r2SCAN+U run on K₃WF₈ (#36) finished: calculated band gap E_g = 2.04 eV
r2SCAN+rVV10 run on TeS2O8 (C2) finished: calculated band gap E_g = 3.92 eV
r2SCAN+U run on NiPdF₆ (#225) finished: calculated band gap E_g = 1.66 eV
r²SCAN run on SiO₂ (#15) finished: calculated band gap E_g = 6.43 eV [expt.: SiO2 (amorphous): band gap 9.1 eV]
r²SCAN run on Ir₈PdZnB₆ (#47) finished: calculated band gap E_g = 0.00 eV
HSE06 run on CsLaSnBr₆ (#149) finished: calculated band gap E_g = 4.10 eV
HSE06 run on CaGa₂Si₂ (#164) finished: calculated band gap E_g = 0.00 eV
HSE06 run on BaCaLa₂Te₄ (#10) finished: calculated band gap E_g = 0.00 eV
HSE06 run on LaZn₃As₃ (#176) finished: calculated band gap E_g = 0.88 eV
HSE06 run on Sn₆Te₅S (#12) finished: calculated band gap E_g = 0.00 eV
r2SCANh run on RbBaInMoO₆ (#216) finished: calculated band gap E_g = 3.48 eV
HSE06 run on Tl₄Dy₃TmS₈ (#166) (remark: 4f levels left out) finished: calculated band gap E_g = 1.97 eV
HSE06 run on HfCu₂P₂ (#164) finished: calculated band gap E_g = 0.00 eV
HSE06 run on Sc2Hf3ZrN6 (C2/m) finished: calculated band gap E_g = 0.00 eV
HSE06 run on Cd0.25Mn0.75Se (P63mc), random alloy finished: calculated band gap E_g = 2.69 eV
r²SCAN run on YSnF₇ (#4) finished: calculated band gap E_g = 6.06 eV
HSE06 run on Na₃BaYb₂BiSb₂ (#38) finished: calculated band gap E_g = 1.00 eV
HSE06 run on PbGe₃Se₆ (#6), +6.75% shear strain between [100] and [010] finished: calculated band gap E_g = 0.00 eV
DD-RSH-CAM+SOC run on RbNaH₂Cl₄ (#97) finished: calculated band gap E_g = 8.37 eV
PBE+D3 run on La3LuSe6 (Pnnm) finished: calculated band gap E_g = 0.33 eV [expt.: band gap 1.26 eV (powder, diffuse reflectance)]
r²SCAN run on CsAgF₃ (#139) finished: calculated band gap E_g = 0.00 eV
HSE06 run on Lu₂PBi (#129) finished: calculated band gap E_g = 0.00 eV
LDA run on NbPt₅Zn₂ (#139), -3% biaxial strain in the (001) plane finished: calculated band gap E_g = 0.00 eV
HSE06 run on BaCuSb (#187) finished: calculated band gap E_g = 0.33 eV